Americium (Am)'s ionization potential is 5.97 eV. Palladium (Pd) has an ionization potential of 8.34 eV. The element oxygen (O) has an ionization potential of 13.62 eV. For francium (Fr), the ionization potential is 4.07 eV.